DFT results

Within r2SCAN+rVV10, NaLi2BiS3 (sodium lithium bismuth sulfide) [P3m1, No. 156] is found to have a net moment of 0.00 μB/atom.
Within HSE06 under pressure (with r2SCAN's cells and pressures), Cs4CuAlTe4 (cesium copper aluminum telluride) [I222, No. 23] is found to have a HSE06 gap's slope with the logarithm of the volume of -3.34 eV and a least direct HSE06 gap's slope with the logarithm of the volume of -3.42 eV.
rock-salt PbSe [Fm-3m, No. 225] ([001] axis strained uniaxially by +2.4%) was studied in PET-OMat-S (machine-learned potential), where its volume equals 30.6 Å³/atom. Measurements on unstrained PbSe (Fm-3m) find a volume of 28.71 Å³/atom (diffraction).
Within PBEsol, Heusler InCu2Lu is found to have a bulk modulus of 104 GPa.
NiSi (nickel silicide) [Pnma, No. 62] (lattice parameters set to PtSi values) was studied in r2SCAN, where its density of states within about 0.2 eV of the Fermi level equals 0.311 states/eV per atom.
Cd2ZnTe3 (cadmium zinc telluride) [I-4m2, No. 119] was studied in PBE, where its lowest optical phonon at the zone centre (negative if imaginary) equals 34.50 cm⁻¹.
Sc4Ge3 (scandium germanide) [I-43d, No. 220] was studied in r2SCAN, where its net moment equals 0.00 μB/atom.
Within PBEsol, IrCo2NiCu4 [P4/mmm] is found to have an energy of formation of 0.23 eV/atom.
the alpha-quartz GeO2(0001) surface (5.7 Å thick) was studied in LDA, where its calculated smallest direct gap equals 2.035 eV. When bulk GeO2 (hexagonal, quartz type, P3121) is measured, the band gap is 6.6 eV.
KYO2 (potassium yttrium oxide) [R-3m, No. 166] was studied in r2SCAN, where its energy of formation equals -3.02 eV/atom.
Within r2SCAN+U, Ba2MnTcO6 (barium manganese technetium oxide) [R-3m, No. 166] is found to have a magnetisation of 0.00 T.
the U-Pd-Sn compound UPdSn [P6_3mc, No. 186] was studied in r2SCAN, where its net moment equals 0.00 μB/atom.
the Ta-Pt compound TaPt [Pmma, No. 51] was studied in PBE, where its bulk modulus equals 245 GPa.
TaWTe [P4/nmm] was studied in optB86b-vdW, where its volume equals 20.6 Å³/atom.
Cs2LiP (cesium lithium phosphide) [Cmcm, No. 63] was studied in r2SCAN, where its volume equals 35.4 Å³/atom.
Within WC, the Ti-W-Cu compound TiWCu2 [P4/mmm, No. 123] is found to have a calculated band gap of 0.00 eV.